| Element | First electron affinity (eV) |
|---|---|
| neodymium | 0.097 |
| europium | 0.12 |